Ge3S5Te (P3m1), fixed Hf3S5Te cell by TM → calculated band gap 0.00 eV
TaRhGe (P-6m2) by DFT-HSE06 → calculated band gap 0.00 eV
FePdBr6 (C2/m) by DFT-HSE06 → calculated band gap 1.05 eV
PbO (I4/m) by DFT-HSE06 → calculated band gap 2.08 eV; vs experimental value: PbO (litharge (α, tetragonal), P4/nmm): band gap 1.9 eV
InRuO3 (Pnma) by r²SCAN+rVV10 → calculated band gap 0.00 eV
α-B2O3 (P3121), +1.5% uniaxial strain along [0001] by WC → calculated band gap 6.35 eV; vs experimental value: unstrained B2O3 (α, hexagonal, P3121): band gap 9.0 eV
phosphophyllite (Zn2Fe(PO4)2·4H2O) by r²SCAN+U → calculated band gap 3.03 eV
AgCdScBr6 (P-31c) by DFT-HSE06 → calculated band gap 3.56 eV
TiNbRh6In4 (Fmmm) by HISS → calculated band gap 0.00 eV
V2Si (I4/mmm) by r²SCAN-L → calculated band gap 0.00 eV
CaLaMgFeO6 (Pc) by r²SCAN+rVV10 → calculated band gap 1.59 eV
Sr3ZnRu2O9 (P21/c) by DFT-r2SCAN → calculated band gap 1.31 eV
SrZrAs2 (R3m) by DFT-HSE06 → calculated band gap 0.00 eV
Rb2Na2P2Se6 (C2/m) by DFT-HSE06 → calculated band gap 2.98 eV
In3AlNAs3 (R3m) by DFT-HSE06 → calculated band gap 0.00 eV
K2SBr6 (Fm-3m) by HLE17 → calculated band gap 1.82 eV
Ta2ZnBr6 (C2/m) by r²SCAN+D3(BJ) → calculated band gap 0.00 eV
GeSi3 (P-4m2) by G0W0 with spin-orbit coupling → calculated band gap 1.04 eV
AgGaSSe (I2_12_12_1) by DFT-HSE06 → calculated band gap 1.86 eV; vs experimental value: AgGaSSe (alloy, I-42d): band gap 2.33 eV (nanostructure, UV-vis absorption edge extrapolation)
La21Cr8Sn7C12 (R3m) by DFT-r2SCAN → calculated band gap 0.00 eV
NdSiO (C2/m) by DFT-HSE06 (remark: not the ground state; doubtful: the result may owe much to the strain of another method's geometry) → calculated band gap 0.73 eV
TiAgAl2 (P4mm), (110) surface, 4.2 Å film by MS-B86bl → calculated band gap 0.00 eV
BaMnFeF7 (C2/c) by DFT-HSE06 → calculated band gap 2.80 eV
In5N2P2Sb(100) (I-4m2), thickness t = 3.9 Å by HISS (remark: doubtful: the gap is so narrow that the bands may be crossed or inverted) → calculated band gap 0.05 eV